| crystal | space group | system | method | remark | result | experimental value |
|---|---|---|---|---|---|---|
| NdGaO3 | Pnma | - | PBEsol, with HSE06's band energies | - | share of electron resistivity from LA and TA phonon scattering (nearest 5%) 5 %; electron transport relaxation time τe 30 fs; electron mobility along the highest-mobility axis (full matrix elements) 130 cm² V⁻¹ s⁻¹; thermopower magnitude at an electron density of 10¹⁸ cm⁻³ from the same model 340 uV/K; conduction-band density-of-states mass from the HSE06 band structure 0.45 mₑ; n-type weighted mobility μn(md*/m0)^(3/2) 35 cm² V⁻¹ s⁻¹ | - |
| Fe2GeTi | P4/mmm | - | r²SCAN | - | small-sphere absorption in water over the 400–700 nm range 15 μm²/μm³; small-sphere absorption in water over the 700–1350 nm range 5.1 μm²/μm³ | - |
| junction between Ga0.5In0.5As and In0.875Al0.125As0.375P0.625, coherently strained to (001)-oriented InAs0.5P0.5 | - | - | HSE06+SOC | - | conduction band step from the first layer to the second layer 0.314 eV; valence band step from the second layer to the first layer 0.326 eV; calculated Eg(first layer) 0.448 eV; calculated Eg(second layer) 1.09 eV | - |
| stannite-type Cu2MgS4Sn | - | - | HSE06+SOC | - | intrinsic thermopower at 900 K -443 uV/K | - |
| LaNi4B | P6/mmm | - | r²SCAN | - | zz component of the B electric-field-gradient tensor in its principal axis system -0.39 ×10²¹ V/m²; quadrupole asymmetry parameter for boron 0.00; magnitude of the B quadrupole coupling constant 0.385 MHz; highest-frequency B NQR line 0.192 MHz | - |
| Au3Pd12Zn | P4/mmm | - | r²SCAN | metallic, and in good metals electrons carry most of the heat | Pugh's ratio B/G 3.83; longitudinal sound velocity 4.24 km/s; shear sound velocity 1.86 km/s; vm 2.10 km/s; TD 252 K; κ_min 0.72 W/m·K | - |
| Bi4O14Ta3 | C2/c | - | r²SCAN | - | net magnetization 0.05 μ_B/atom | - |
| α-GeTa3 | - | - | r²SCAN | - | average phonon frequency of the Ta atoms 128 cm^-1; average phonon frequency of the Ge atoms 224 cm^-1 | - |
| AuCaO2 | C2/m | - | GGA-PBEsol | - | volume per atom 13.8 Å³/atom | - |
| Si(111) covered by NiSi, with B segregated at the interface | - | - | r²SCAN | - | interfacial energy 1.29 J/m² | - |
| F5K4Tl | I4/m | - | r²SCAN | - | conduction-band density-of-states effective mass 2.0 mₑ; conduction band effective density of states Nc at 300 K 7.3e+19 cm⁻³; spacing of the two lowest CBs 0.51 eV; hole mass 1.3 mₑ; hole DOS effective mass 5.6 mₑ; effective DOS Nv (T = 300 K) 3.3e+20 cm⁻³ | - |
| InGa2AsP2 | I-4m2 | - | WC | doubtful: it includes the strain energy of another functional's geometry | formation energy per atom -0.29 eV per atom | - |
| BaNb5O8 | P4/m | - | PBEsol+DMFT | - | largest persistent d-electron local moment in the paramagnet 0.085 μB; largest instantaneous d-shell moment m_inst 1.540 μB; quasiparticle mass renormalization 1.105 | - |
| Ir2TaTi5 | P-4m2 | neutral antisite Ti on the Ta sublattice (Ti_Ta), 32-atom cell | GGA-PBEsol | - | D(E) averaged from about 0.4 eV below to about 0.4 eV above EF 1.193 states/eV per atom | - |
| Ca2Ni2Au | Immm | - | r²SCAN | - | color coordinate L* 77; CIE 1976 a* coordinate -2; color parameter b* 0.00; CIELAB chroma C* 2 | - |
| MnRu3 | Pmmn | (001) facet | r²SCAN | - | work function 4.60 eV | - |
| CdP2(100) [Pna21] deposited on La2Zr2O7(110) [Fd-3m] | - | - | r2SCAN+rVV10 | - | work of separation per unit area 0.58 J/m²; minimum distance across the interface d_min 2.20 Å; interfacial dipole 0.82 eV | - |
| As2BeK4 | R-3m | - | r2SCAN+rVV10 | - | volume per atom 33.7 Å³/atom | volume = 34.33 Å³/atom (diffraction) |
| AlSiP3 | Pnma | electrons | r2SCAN+SOC | The undoped crystal's own electrons and holes change the coefficient by 10 μV/K or more up to 10¹⁸ per cm³ at 600 K and up to 10¹⁹ at 900 K, and the second set's often at heavier doping and lower temperature too. Those values hang on the gap, and on giving electrons and holes the same relaxation time. r2SCAN usually makes a gap too narrow. HSE06 gives these bands a gap of 0.87 eV | Seebeck coefficient (1e+18 cm⁻³ doping, 600 K) -422 uV/K; Seebeck coefficient (1e+19 cm⁻³ doping, 600 K) -300 uV/K; Seebeck coefficient (1e+20 cm⁻³ doping, 600 K) -128 uV/K | - |
| F8Hg2In | C2/m | - | r2SCAN+SOC | - | MAE density 0.78 MJ/m³; magnetic anisotropy ΔE 0.39 meV per magnetic atom; spin contribution to the magnetization 0.07 T | - |
| glassy Si4N2O5 | - | Te at the Si position (Te_Si), mean over sites | HSE | this method missed its lab check in oxides; a learned potential made the glass; HSE06 spreads holes too much in silica; often inside a band | vertical charge transition level above the VBM, charge 0 to +1 -0.45 eV; unrelaxed charge transition level, energy below E_CBM, 0 → +1 in the 0 geometry 5.96 eV; vertical charge transition level above the VBM, charge 0 to -1 5.43 eV; unrelaxed charge transition level, energy below E_CBM, 0 → -1 in the 0 geometry 0.03 eV | - |
| O8RbTmW2 | C2/c | - | HSE | 4f moments left out | net magnetization 0.00 μ_B/atom | - |
| Ba3O6Se | C2/m | wavelength: 193 | HSE | - | HSE06 refractive index at 193 nm 2.33; birefringence at 193 nm from the HSE06 band structure 0.079 | - |
| Ba2ClInO3 | P4/nmm | valence-band holes | HSE06+SOC | - | max. power factor/τ (T = 300 K) 7.7 ×10¹⁰ W/(m K² s); max. power factor/τ (T = 600 K) 14 ×10¹⁰ W/(m K² s); max. power factor/τ (T = 900 K) 21 ×10¹⁰ W/(m K² s) | - |